DFT results

Within PBEsol, alpha′-Ag3In (Pm-3m) (at 2.5 GPa) (remark: doubtful) is found to have an electronic DOS in a window of about ±0.2 eV centered on the Fermi energy of 0.288 states/eV per atom. Within r2SCAN+U, orthorhombic iron oxyfluoride (Ama2) is found to have a net magnetization of 0.00 μ_B/atom. orthorhombic AlIn3N2Sb2 (Pmm2) was studied in PET-OMAD-S (machine-learned potential), where its lowest optical-branch frequency at the BZ center (negative for an imaginary mode) equals 26.12 1/cm. Within PBE, the (1 1 2) tetragonal Be2IrB2 surface (I4/mmm) is found to have a surface energy of 0.62 J/m². Within r2SCAN, Li4HfTiN4 (P2/m) is found to have a highest hole effective mass in any crystal direction of 3.80 m_0, a splitting between the top two valence bands at the VBM of 0.02 eV, a smallest vertical gap to the next band up among states near the conduction band edge of 0.23 eV and a minimum energy spacing between the highest and second-highest valence bands near the band edge of 0.00 eV. Within PBE, tetragonal dysprosium oxytelluride (I4/mmm) (+0.75% (001) biaxial strain) is found to have an electronic DOS in a window of about ±0.2 eV centered on the Fermi energy of 2.594 states/eV per atom, a spin polarization near E_F of -94.56 %, a largest atomic spin magnetic moment of 4.736 Bohr magnetons, a strain-induced change in total energy of 1.097 meV atom⁻¹ and a mean biaxial stress (tension positive) of 1.267 GPa. Within HSE06, tetragonal NiNbKAs2 (I-4m2) is found to have a calculated energy band gap of 0.38 eV. Within SevenNet-0 (machine-learned potential), trigonal palladium ditelluride (P-3m1) (+1.6% biaxial strain in (0001), no Poisson relaxation) is found to have a lowest optical-branch frequency at the BZ center (negative for an imaginary mode) of 54.35 1/cm. trigonal Mo2LiS4F (P3m1) was studied in r2SCAN+rVV10, where its crystal density equals 4.40 g/cc, its signed distance to the hull of all other phases (positive above) equals 53 meV atom⁻¹ and its cohesive energy E_c equals 4.84 eV atom⁻¹. Within r2SCAN, CoNiAl2 (P4/mmm) is found to have a net magnetization of 0.26 μ_B/atom. Within HSE06, rhombohedral CsYC2O6 (R-3m) is found to have a mean atomic volume of 16.2 A^3/atom. hexagonal Al2InPt2 (P63/mmc) was studied in r2SCAN, where its net magnetization equals 0.00 μ_B/atom. ZrVC2 (P4/mmm) was studied in LDA, where its formation energy from the elements equals -0.49 eV atom⁻¹. NaRh2Zn3 (P6/mmm) was studied in r2SCAN, where its crystal density equals 7.16 g/cc, its cohesive energy E_c equals 2.95 eV atom⁻¹ and its density of states at the Fermi energy equals 0.624 per eV per atom. Within r2SCAN, of the electrons alone, at long wavelengths, rhombohedral lithium hexafluorotantalate (R-3) is found to have a refractive index of 1.457 and a birefringence of 0.001. Within r2SCAN, orthorhombic Pb2In2IrBa (Pmma) is found to have a solar absorptance α_s (flat surface) of 46 %, a plasmonic FOM (−Re ε/Im ε) at 250 nm of 0.68, a spectral reflectance at 250 nm of 57 %, a visible light transmittance of a film 10 nm thick of 19 % and a reflectance difference between polarizations at 250 nm of 3 points. CaCo2O6 (P-31m) was studied in r2SCAN, where its mean atomic volume equals 11.2 A^3/atom. Within r2SCAN+rVV10, rhombohedral ZnMg2BN3 (R3m) is found to have a net magnetization of 0.00 μ_B/atom. Within PET-OMat-S (machine-learned potential), trigonal NbTiCN (P3m1) is found to have a lowest optical-branch frequency at the BZ center (negative for an imaginary mode) of 177.3 1/cm. Within r2SCAN, of the electrons alone, at long wavelengths, KLiO (P63/mmc) is found to have a refractive index of 1.705 and a birefringence of 0.151. K4TiO4 (P-43m) was studied in HSE06, where its mean atomic volume equals 18.6 A^3/atom. Within r2SCAN+rVV10, monoclinic GaAuSe2 (Cc) is found to have a crystal density of 7.41 g/cc, a signed distance to the hull of all other phases (positive above) of 43 meV atom⁻¹ and a cohesive energy E_c of 3.47 eV atom⁻¹. L12 ZrPt3 (Pm-3m) (compare: structure) was studied in RPBE against the same structure, where its RPBE energy above the lower-energy polymorph in the attempt's report equals 12 meV atom⁻¹. monoclinic AgIrS2O8 (C2/m) was studied in r2SCAN, where its net magnetization equals 0.00 μ_B/atom. Within LDA, B6P (R-3m) is found to have a mean atomic volume of 8.5 A^3/atom. Within MACE-MPA-0 (machine-learned potential), tetragonal Pb2SrBaO6 (P4/mmm) is found to have a lowest optical-branch frequency at the BZ center (negative for an imaginary mode) of -83.19 1/cm. Within r2SCAN+rVV10, cubic In5AgS8 (F-43m) is found to have a mean atomic volume of 22.7 A^3/atom. In experiments on LaH2 (Fm-3m), the volume is 15.00 Å³/atom (diffraction). fluorite-type LaH2 (Fm-3m) was studied in PBE, where its mean atomic volume equals 15.1 A^3/atom. Within PBEsol+DMFT at 600 K, paramagnetic, orthorhombic lanthanum orthoferrite (Pnma) (double counting: following, kelvin: 600) is found to have a gap in the paramagnetic DMFT spectral function of 2.9 eV, a largest long-lived local moment of the paramagnet along a single axis from dynamical mean-field theory of 4.6 Bohr magnetons and a largest DMFT instantaneous on-site magnetic moment (z component) of 4.68 Bohr magnetons. In the lab, RbCoF3 (Pm-3m) shows a density of 4.76 g/cm³ (perovskite). Within r2SCAN+U, RbCoF3 (Pm-3m) is found to have a crystal density of 4.77 g/cc and a signed distance to the hull of all other phases (positive above) of -27 meV atom⁻¹. rhombohedral PaIO6 (R-3) was studied in PBEsol, where its formation energy from the elements equals -1.71 eV atom⁻¹. In experiments on Li3BN2 (P42/mnm), the volume is 9.45 Å³/atom (diffraction). tetragonal lithium nitridoborate (P42/mnm) was studied in HSE06, where its mean atomic volume equals 9.2 A^3/atom.